According to r2SCAN meta-GGA, Ca₁₂Ni₂Sb₃ (I4/mmm, No. 139) has a heat of formation of -0.51 eV per atom.
According to DFT (PBEsol), AlNbO₄ (aluminum niobate) (P1̄, No. 2) has an ε(0) of 16.9. Experiment gives AlNbO4 (C2/m) a static permittivity of 12 (ceramic, at microwave frequency).
According to r2SCAN+rVV10, MnCrNbO₆ (P312, No. 149) has a maximum local moment m_max of 2.49 Bohr magnetons, a saturation magnetisation μ_0M_s of 0.00 T and an energy by which FM order is favored over the best competing order of -7 meV per magnetic atom.
According to rigid-ion Morse (force field), ZrSiO₄ (zirconium silicate) (I4₁/amd, No. 141) (at 5 gigapascals) has a volume of 10.7 A^3/atom. Experiment gives ZrSiO4 (I41/amd) at ambient pressure a volume of 10.94 Å³/atom (diffraction).
At the r2SCAN+rVV10 level, Ba₂ZrTe₂S₂ (I4/mmm, No. 139) shows a mass density of 5.18 g/cc and a cohesive energy of the solid of 5.13 eV per atom.
According to DFT (PBEsol), ZrNbMoC₂ (R3m, No. 160) (remark: without LO-TO splitting) has a highest optical phonon frequency at Γ of 633 cm⁻¹.
At the PW91 level, alpha-zirconium (+2.4% [112̄0] uniaxial strain) shows a volume of 23.5 A^3/atom. Measurements on unstrained Zr (P63/mmc) find a volume of 23.28 Å³/atom (diffraction).
At the rev-vdW-DF2 level, a two-dimensional (2D) nanosheet of GeTiO₃ (R3̄, No. 148) (1-layer-thick film) shows a cleaving energy of 0.18 J/m².
At the r2SCAN+U level, CoNbCl₆ (C2, No. 5) shows a mass density of 2.95 g/cc.
According to DFT (PBE), KSm₂AuO₅ (P4/mbm, No. 127) (non-spin-polarized) has a mass density of 7.55 g/cc.
According to r2SCAN+rVV10, VReO6 (R3) has a bulk modulus B of 55 GPa.
According to r2SCAN meta-GGA, MgRh₂In (Fm3̄m, No. 225) has a r2SCAN resistivity of a square wire of width 8 nm at 300 K of 20.2 μΩ cm.
According to DFT (PBE), the (221) surface of V₃Pt (Pm3̄m, No. 221) has a surface energy of 2.39 J/m².
According to DFT (PBE), cubic lithium antimonide (+0.8% [110] uniaxial strain) has a total energy per atom referenced to zero strain of 0.198 meV atom⁻¹ and a uniaxial stress σ (positive in tension) of 0.457 GPa.
According to r2SCAN meta-GGA, L11 NiCu has a volume of 10.8 A^3/atom.
According to r2SCAN meta-GGA, LiSn (Pmma, No. 51) has a solar absorption efficiency of a flat surface of 25 %, a plasmonic quality factor −ε1/ε2 at 800 nm of 0.28, a reflectivity R(λ = 800 nm) of 73 %, a visible light transmittance of a film 10 nm thick of 19 %, a polarization contrast in reflectance at 800 nm of 37 points and a ratio of the second-largest to the largest principal plasma energy of 0.70.
According to r2SCAN meta-GGA, Sc₂InN₃ (P3̄m1, No. 164) ((101̄0) plane strained biaxially by +2%, remaining dimensions unchanged) has an ε(0) of 53.3.
At the HSE06 hybrid DFT level, AlSe (P63/mmc) shows a calculated Eg (direct) of 3.26 eV, a mass density of 3.18 g/cc and a ΔE vs. competing phases of -11 meV atom⁻¹.
At the PET-OMat-S (machine-learned potential) level, Li₂CP₂ (I4/mmm, No. 139) (remark: without LO-TO splitting) shows a highest optical phonon frequency at Γ of 1221 cm⁻¹.
At the HSE06 hybrid DFT level, W₃O₆(BO₃)₂ (P2, No. 3) shows a calculated bandgap energy of 3.63 eV.
At the r2SCAN+rVV10 level, Cs₂CrSiN₄ (F4̄3m, No. 216) shows a mass density of 5.20 g/cc, a ΔE vs. competing phases of -6 meV atom⁻¹ and a cohesive energy of the solid of 4.42 eV per atom.
According to r2SCAN meta-GGA, SrHg₂GeF₆ (Fm3̄m, No. 225) has an effective mass of the large electron polaron of 0.970 m0, a dimensionless Fröhlich parameter α (electrons) of 3.37, a large electron polaron binding energy of 110.6 meV, a Fröhlich αh of 9.00, a mean LO-phonon energy ELO of 31 meV and an electronic dielectric constant used for the polaron calculation of 3.14.
At the DFT (PBE) level, IrCuAl2 (P4/mmm) (remark: without LO-TO splitting) shows a highest optical phonon frequency at Γ of 325 cm⁻¹.
At the GFN1-xTB (tight binding) level, Ti₄MoC₅ (R3̄m, No. 166) (remark: without LO-TO splitting) shows a highest optical phonon frequency at Γ of 588 cm⁻¹.